orthorhombic SiGe (Imm2), at 1.5 gigapascals
functional: DFT (PBEsol)
volume per atom: 22.1 Å³ per atom

Mg2AlBiO6 (R3), +1.6% biaxial strain in the (0001) plane
functional: MACE-MPA-0 (machine-learned potential)
volume per atom: 11.3 Å³ per atom

LaZnAsSe (R-3m)
functional: r2SCAN+rVV10
volume per atom: 26.5 Å³ per atom

monoclinic La3GeS2 (C2/m), ordered, space group Immm
functional: DFT (PBEsol)
volume per atom: 26.2 Å³ per atom

monoclinic NbRu3O8 (C2/m), +2% (001) biaxial strain
functional: SevenNet-l3i5 (machine-learned potential)
volume per atom: 11.3 Å³ per atom

chalcopyrite ZnSnAs2 (I-42d)
functional: PET-OMAD-S (machine-learned potential)
volume per atom: 25.1 Å³ per atom
experimental value: volume 25.04 Å³/atom (diffraction)

tetragonal ZrCo2Sb2 (I4/mmm)
functional: BLYP
volume per atom: 19.3 Å³ per atom

orthorhombic Al2BAs3 (Imm2), -0.5% (100) biaxial strain
functional: HSE06 hybrid DFT
volume per atom: 19.3 Å³ per atom

CaLaAuSi3 (Fmmm)
functional: r2SCAN meta-GGA
volume per atom: 22.0 Å³ per atom

trigonal RbDyMo2O8 (P-3m1)
functional: r2SCAN meta-GGA
volume per atom: 19.8 Å³ per atom

Co4NiCu (P3m1)
functional: PET-OMat-S (machine-learned potential)
volume per atom: 11.0 Å³ per atom

orthorhombic BeCu2PbSe4 (Aem2)
functional: r2SCAN meta-GGA
volume per atom: 22.4 Å³ per atom

rutile NbO2 (P42/mnm)
functional: DFT (PBEsol)
volume per atom: 11.6 Å³ per atom
experimental value: NbO2 (I41/a): volume 11.68 Å³/atom (diffraction)

La5PtSe4 (I4/mmm)
functional: r2SCAN+rVV10
volume per atom: 28.0 Å³ per atom

orthorhombic Nb2Pt3 (Immm)
functional: DFT (PBEsol)
volume per atom: 15.7 Å³ per atom

triclinic Pd3AuGa (P-1)
functional: r2SCAN meta-GGA
volume per atom: 15.4 Å³ per atom